DFT results

| compound | space group | system | experiment | method | remark | result |
|---|---|---|---|---|---|---|
| WMoN2 | P3m1 | - | - | PET-OMat-S (machine-learned potential) | - | softest optical mode frequency at q = 0 (negative if unstable) 84.39 cm^-1 |
| Al primary knock-on atom in GaP strained by +1.7% | - | - | - | PBEsol | - | Frenkel defect energy 4.96 eV; pair relaxation volume ΔV_rel 0.311 Å^3 |
| K2NaFeO2 | Ama2 | - | - | r2SCAN | - | mass density 2.60 g/cm³; energy relative to the most stable decomposition products 61 meV per atom; E_coh 3.43 eV/atom |
| Ca2FeCrO6 | P2_1/c | - | - | r2SCAN+U | - | largest local moment 3.88 μB; μ_0M_s 0.00 T; energy advantage of parallel spin alignment over the best alternative arrangement -32 meV per magnetic atom |
| 2H-WSSe | P6_3mc | - | WSSe (P3m1): optical gap = 1.89 eV (film, 1 layer, 4 K, reflectance contrast and photoluminescence) | r2SCAN | - | calculated band gap 1.0 eV |
| KCl | - | - | volume = 31.15 Å³/atom (diffraction) | PBE | - | volume per atom 32 A^3/atom |
| SrCd2 | P6_3/mmc | - | - | r2SCAN | - | magnetic moment 0.0 Bohr magnetons per atom |
| Pt2Si | I4/mmm | +1.12% shear strain between [100] and [001] | - | SevenNet-l3i5 (machine-learned potential) | doubtful: this method may have relaxed the cell to another structure than the given one | strain energy E_s 0.177 meV per atom; σ_shear 0.332 GPa |
| NiO | R-3m | shear strain of +3.6% between the [1-100] and [0001] directions | - | CHGNet 0.3.0 (machine-learned potential) | - | strain energy E_s 2.431 meV per atom; σ_shear 2.360 GPa |
| Pb2CdAuO6 | Cmmm | wavelength: 633, thickness: 200 | - | PBEsol | - | lowest plasma energy ħω_p over all polarisations 1.45 eV; ratio of the second-largest to the largest principal plasma energy 0.68; energy width ΔE of the transparent range above the lowest plasmon resonance 0.80 eV; power reflection coefficient at 633 nm 24 %; −Re(ε)/Im(ε) at a wavelength of 633 nm 0.00; lightness L* 56 |
| TaW3 | Pm-3m | on the lattice of TaCo3 | - | PET-OMAD-S (machine-learned potential) | - | softest optical mode frequency at q = 0 (negative if unstable) 222.2 cm^-1 |
| pyrite-type PdSe2 (001) surface | - | film 12.5 angstroms in thickness | - | PBE | - | average nearest-neighbor distance 2.479 Å; slab thickness between the outermost nuclei 11.08 Å; separation of the closest pair of atoms 2.408 Å |
| BaZr2O5 | C2/m | - | - | r2SCAN | - | mass density 5.44 g/cm³; energy relative to the most stable decomposition products 88 meV per atom; E_coh 7.02 eV/atom |
| PdGe2Te4 | R-3m | - | - | r2SCAN | - | ΔH_f -0.2 eV/atom |
| Li2MgGeSe4 | I-4 | - | Li2MgGeSe4 (orthorhombic): density = 3.686 g/cm³ (single crystal, 153 K, calculated from X-ray cell) | r2SCAN | - | mass density 3.63 g/cm³; energy relative to the most stable decomposition products -4 meV per atom; E_coh 3.41 eV/atom |
| zinc blende ZnS | F-43m | uniaxial [111] strain of +1.5%, laterally clamped | - | PBEsol | doubtful | applied uniaxial stress (σ > 0 for tension) 1.926 GPa |